DFT results

r2SCAN+rVV10 with HSE06 band edges gives an interstitial H atom in Zn2TeSe (P3m1) (in the growth regime where the defect forms most readily) a formation energy with Fermi level at valence band top (charge +1) of 1.46 eV and a formation energy with Fermi level at valence band top (charge -1) of 2.94 eV.

DFT (r2SCAN) gives YbFe6Ga6 (Immm) a shear modulus of 74.2 GPa, a Young's modulus of 185 GPa, a Poisson ratio of 0.25, a density of 8.41 g/cm³, a hydrostatic bulk modulus of 124 GPa and a universal anisotropy index of 0.62.

DFT (PBEsol) gives a neutral Cs vacancy defect in Cs2NaTlF6 (Fm-3m) (40-atom simulation cell) a theoretical widest gap near the Fermi level of 3.802 eV and a theoretical gap between filled and empty levels of 0.000 eV.

r2SCAN+rVV10 predicts that BaAuSb2 (Cmcm) has a wavelength (dip in reflectance) of 440 nm and a reflectance (dip in reflectance) of 42 %.

r2SCAN+rVV10 predicts that Na2SiO2(OH)2·5H2O (P21) has a volume of 8.3 Å³ per atom. When it is measured, the volume is 8.80 Å³/atom (diffraction).

HSEsol predicts that the (11-20) surface of NaGdSe2 (R-3m) (8.3 Å slab) has a largest spin moment on one atom of 7.040 μB.

r2SCAN+rVV10 predicts that CsCeVS4 (P21/m) has a mean electron effective mass of 9.50 electron masses.

DFT (r2SCAN) predicts that Ta4Nb3Co6 (R-3m) has a magnetisation of 0.068 T and a spin polarisation at Fermi level of -6 %.

hybrid DFT (HSE06) gives Ta5WMo4 (P4/mmm) a density of states within about 0.2 eV of the Fermi level of 0.638 states/eV per atom.

DFT (HSE06) gives CuMn(CO3)2 (P21/c) a band gap of the HSE06 run from which G0W0 starts of 2.96 eV.

DFT (r2SCAN) gives the (100) surface of CeCuSb2 (P4/nmm) (terminated by CeCuSb2 over CeCuSb2) an outer atoms move out from slab middle (Cu) of -0.49 Å and an outer atoms move out from slab middle (Ce) of -0.17 Å.

DFT (r2SCAN) predicts that a substitutional Nb impurity at the Ru site in FeSi-type RuSi (on 1 of 16 sublattice sites) has a lattice constant a of 4.722 Å, a mean distance from the doped site to its 13 nearest neighbours of 2.737 Å and a change in volume per atom of 1.077 %.

DFT (r2SCAN) gives Ca2AgCoN2 (Pmmm) a free path beyond which half of the heat is carried at 300 K by the Boltzmann equation in r2SCAN of 8.5 nm and a share of the heat-carrying phonons' scattering that is by four-phonon collisions at 300 K by the Boltzmann equation in r2SCAN of 18.3 %.

DFT (r2SCAN) predicts that Sc7GeS5 (Cmcm) has a states at the Fermi level per eV per atom of its element (Sc 3d) of 0.96, a states at the Fermi level per eV per atom of its element (Ge 4s) of 0.010, a states at the Fermi level per eV per atom of its element (Ge 4p) of 0.087 and a states at the Fermi level per eV per atom of its element (S 3p) of 0.058.

DFT (r2SCAN) gives Mg3Al14O24 (Cm) (remark: signs depend on the cell's orientation) a piezoelectric strain coefficient (d11) of -0.4 pC/N, a piezoelectric strain coefficient (d12) of 0.3 pC/N, a piezoelectric strain coefficient (d13) of 0.0 pC/N, a piezoelectric strain coefficient (d15) of 0.6 pC/N, a piezoelectric strain coefficient (d24) of -0.3 pC/N and a piezoelectric strain coefficient (d26) of 0.7 pC/N.

DFT (r2SCAN) gives Hf7SiO16 (P-1) a shear modulus of 79.0 GPa, a Young's modulus of 204 GPa, a Poisson ratio of 0.29, a density of 9.44 g/cm³, a hydrostatic bulk modulus of 148 GPa and a universal anisotropy index of 1.4.

PET-MAD-S 1.6+D3(BJ) (machine-learned potential) gives C7H4BrNO (P21) (P = 2 GPa) a volume of 10.2 Å³ per atom. When C7H4BrNO (P21) at ambient pressure is measured, the volume is 11.71 Å³/atom (100 K, diffraction).

DFT (r2SCAN) predicts that GaAl7N8 (Cm) has a bulk modulus of 209 GPa.

DFT (r2SCAN) predicts that Ce2ZrSe5 (Pnma) has a hole mass (along b) of 8.0 m_e, a hole mass (along c) of 32 m_e and a hole mass (along a) of 36 m_e.

DFT (r2SCAN) gives beta-CaGe2 a resistivity times mean free path along worst axis of 141 ×10⁻¹⁶ Ω m².

DFT (r2SCAN) predicts that CrP2O8 (C2/c) (temperature: 300 K) has a cubic forces at classical thermal displacements percent of harmonic of 14, a four phonon percent of heat carrying phonons scattering of 18 and a tunnelling percent of conductivity of 7.

DFT (r2SCAN) gives SrPt2Si (P6222) a nearest neighbours (Pt–Si) of 2.35 Å and a nearest neighbours (Sr–Pt) of 3.17 Å.

r2SCAN+rVV10 gives Cmcm ZrGe2(001) on Fm-3m NaCl(100), fit 2 (remark: this method failed a lab check: work of separation) a work of separation of 0.511 J/m².

DD-RSH-CAM predicts that In on P's site in Ca3InP3 (Pnma) (site 4c at 0.05 0.25 0.37) (remark: further charges may be stable) has a transition level above valence band (+4/+3) of 0.07 eV, a transition level below conduction band (+4/+3) of 1.75 eV, a transition level above valence band (+3/+1) of 0.14 eV, a transition level below conduction band (+3/+1) of 1.68 eV, a transition level above valence band (+1/0) of 0.47 eV and a transition level below conduction band (+1/0) of 1.35 eV.